First-principles data

Compound  Space group  System  measured  Method  Remark  Result
CaMgAg4In2  R-3m, No. 166  -  -  r2SCAN meta-GGA  -  Ca 3d partial density of states at the Fermi level per eV per Ca atom 0.47; Ag 4d partial density of states at the Fermi level per eV per Ag atom 0.046; In 5s partial density of states at the Fermi level per eV per In atom 0.050; In 5p partial density of states at the Fermi level per eV per In atom 0.65
C4H8Cl2NpO3  C2/c, No. 15  -  -  r²SCAN+rVV10  -  average volume of neptunium atoms by Bader partitioning 15.3 Å³; average volume of hydrogen atoms by Bader partitioning 6.4 Å³; average volume of carbon atoms by Bader partitioning 8.4 Å³; average volume of oxygen atoms by Bader partitioning 14.9 Å³; average volume of chlorine atoms by Bader partitioning 30.7 Å³
Y4Zn2Al  R-3m, No. 166  -  -  MACE-MPA-0 (machine-learned potential)  -  wavenumber of the lowest-lying optical phonon at the Brillouin zone centre (negative if imaginary) 78.98 cm^-1
Ba3Pt2In  P21/c, No. 14  -  -  r2SCAN meta-GGA  -  number of electrons in occupied 5p states per Ba atom 6.0; normalized first moment of the occupied Ba 5p projected density of states about EF -14.16 eV; number of electrons in occupied 5d states per Pt atom 9.4; normalized first moment of the occupied Pt 5d projected density of states about EF -2.95 eV; number of electrons in occupied 5s states per In atom 1.5; normalized first moment of the occupied In 5s projected density of states about EF -5.53 eV
K5OBrCl2  Immm, No. 71  -  -  r²SCAN+rVV10  -  EFG Vzz (O) -2.01 ×10²¹ V/m²; O quadrupolar asymmetry parameter ηQ 0.59; O NQCC (absolute value) 1.24 MHz; highest NQR transition frequency for O 0.352 MHz; EFG Vzz (Br) 2.72 ×10²¹ V/m²; Br quadrupolar asymmetry parameter ηQ 0.23
Sr2Au3Ga4Si  P-4m2  -  -  r2SCAN meta-GGA  -  unscreened free-carrier plasma energy ħω_p 4.92 eV; minimum unscreened ħω_p over polarizations 3.25 eV; energy of the lowest plasmon mode 12.61 eV; plasmonic FOM (−Re ε/Im ε) at 633 nm 0.68; solar-weighted absorptance of an optically thick sample 34 %; light transmittance τv of a 10 nm layer 31 %
beta-silicon nitride  -  vacancy-O pair (V_Si–O_i)  -  HSE06 hybrid DFT  v_Si–O_i can rearrange into a lower defect; shallow levels aren't counted  most positive stable net charge 3 e
carbon dioxide (CO2)  Pbcn, No. 60  at 1 GPa  CO2 (Pa-3) at ambient pressure: volume 14.82 Å³/atom (150 K, diffraction)  vdW-DF2  -  mean atomic volume 13.7 Å^3/atom
Cu4Ge  I4/m  -  -  r2SCAN meta-GGA  -  elastic stiffness C11 205 GPa; elastic stiffness C12 123 GPa; elastic stiffness C13 120 GPa; elastic stiffness C33 195 GPa; elastic stiffness C44 67.8 GPa; elastic stiffness C66 64.8 GPa
Ga0.87Zn0.13O1.435 glass  -  -  -  r2SCAN meta-GGA  a learned potential made the glass  zero-frequency dielectric constant 11.2
bismuthinite (Bi2S3)  Pnma  +2.4% shear strain between [010] and [100]  -  PET-OMat-S+D3(BJ) (machine-learned potential)  -  wavenumber of the lowest-lying optical phonon at the Brillouin zone centre (negative if imaginary) 25.31 cm^-1
P-4m2 InGaAs2(001) [zincblende (100)] with a Pmmm KAuO2(010) overlayer  -  -  -  r²SCAN+rVV10 with HSE06 band edges  -  barrier height for holes going from the film to the substrate -2.38 eV; barrier height for electrons going from the substrate to the film -0.04 eV
Ta4SiSe8 (001)  F-43m, No. 216  10.3 Å film  -  DFT (PBEsol)  -  calculated E_gap 0.00 eV
Zn4V2O9  P21  -  -  HSE06 hybrid DFT  -  calculated E_gap 3.99 eV
Ge–O glass (33.3 at.% Ge and 66.7 at.% O)  -  W replacing Ge, mean over sites  -  HSE06 hybrid DFT  this method missed its lab check; a learned potential made the glass  vertical charge transition level above the VBM, charge -1 to 0 3.52 eV; vertical charge transition level below the CBM, charge -1 to 0 1.69 eV
TaNb4Se2S2  C2/m, No. 12  -  -  r2SCAN meta-GGA  -  EFG Vzz (S) 2.06 ×10²¹ V/m²; S quadrupolar asymmetry parameter ηQ 0.32; S NQCC (absolute value) 3.45 MHz; highest NQR transition frequency for S 1.76 MHz